Computed values

compound	space group	case	method	result	experiment
SrGeZnSb2	Cmc2_1, #36	-	DFT-r2SCAN	density of states within about 0.2 eV of the Fermi energy 0.079 states/eV per atom	-
corundum-type Mg4Ta2O9	P-3c1, #165	-	DFT-r2SCAN	high-frequency edge of the phonon DOS 818 1/cm; mean phonon frequency 391 1/cm; equivalent Debye temperature for the first phonon frequency moment 750 K; largest gap in the vibrational density of states (VDOS) 32 1/cm; ZPVE 72.7 meV per atom; isochoric specific heat capacity (298 K) 0.457 J g⁻¹ K⁻¹	-
beta-Al2TiO5	Cmcm, #63	-2.4% isotropic strain within the (001) plane	DFT-r2SCAN	hole eff. mass (directional harmonic avg.) 1.208 m_0; ΔE vs. the undeformed cell 16.09 meV per atom; average in-plane stress (tensile positive) -10.51 GPa	-
Ag5Pb2O6	P-31m, #162	-	DFT-r2SCAN	calculated band gap including spin-orbit coupling 0.00 eV	band gap 0 eV (a metal, no gap)
La5Ag5Zn2	C2/m, #12	-	DFT-r2SCAN	EFG tensor eigenvalue Vzz for Zn 6.08 ×10²¹ V/m²; electric field gradient asymmetry η at the zinc nucleus 0.04; modulus of the zinc nuclear quadrupole coupling e²Qq/h 17.9 MHz; highest Zn NQR frequency 5.38 MHz	-
AgAlGeS4	I-4, #82	-	DFT-HSE06	cell volume per atom 22.3 Å3/atom	-
KTl(BH4)2	R-3m	-	DFT-r2SCAN	cell volume per atom 12.5 Å3/atom	-
Cu2CrSiS4	I-42m, #121	-	DFT-r2SCAN	magnetic moment per atom 0.00 μB per atom	-
ordered BaTe0.75S0.25	Pmmm, #47	-	r²SCAN+rVV10 shifted to the HSE06 gap	calculated absorption onset relative to the band gap 0.33 eV; direct absorption onset at α = 10 μm⁻¹ 2.89 eV; direct absorption coefficient at 589 nm 0.00 per μm; ideal solar conversion efficiency of a 0.5 micron thick PV cell without phonon-assisted absorption 9.4 %	-
Mg4Ir7Si6	Im-3m	(321) surface	DFT-r2SCAN	E_surf 1.79 J m-2	-
BaPtO2	Cmcm	holes	HSE06 + SOC	maximum power factor per unit relaxation time (PF/τ) at 300 K 42 ×10¹⁰ W/(m K² s); maximum power factor per unit relaxation time (PF/τ) at 600 K 61 ×10¹⁰ W/(m K² s); maximum power factor per unit relaxation time (PF/τ) at 900 K 71 ×10¹⁰ W/(m K² s)	-
La3(BO3)S3	P-1, #2	T = 600 K	DFT-r2SCAN	phonon thermal conductivity in the a direction inside one 100 nm grain 1.4 W/(m·K); lattice thermal conductivity along the b axis within a single 100 nm grain 1.1 W/(m·K); lattice contribution to the thermal conductivity along c within one grain of size 100 nm 1.2 W/(m·K)	-
monoclinic InSe	C2/m, #12	-	r²SCAN+rVV10 and r²SCAN	conduction-band Fröhlich electron–phonon coupling constant 0.489; polaron binding energy for electrons 12 meV; electron-polaron mass m_pol 0.27 m_0; dimensionless Fröhlich hole–phonon coupling constant 0.538; hole-polaron binding energy Eb 13 meV; m* (hole polaron) 0.34 m_0	-
Tl2AuSn3S8	R3m	-	DFT-HSE06	calculated band gap 0.00 eV	-
orthorhombic Sr2PdO3(001)/tetragonal Th2N2Te(101) junction, coincidence cell 2	-	-	r²SCAN+rVV10 with HSE06 band edges	VBO (Sr2PdO3 relative to Th2N2Te) -1.48 eV; CBO (Sr2PdO3 relative to Th2N2Te) -1.50 eV	-
PrZn3P3	P6_3/mmc, #194	-	DFT-r2SCAN	basal-plane hole effective mass 0.37 m_0; hole effective mass along c 0.69 m_0	-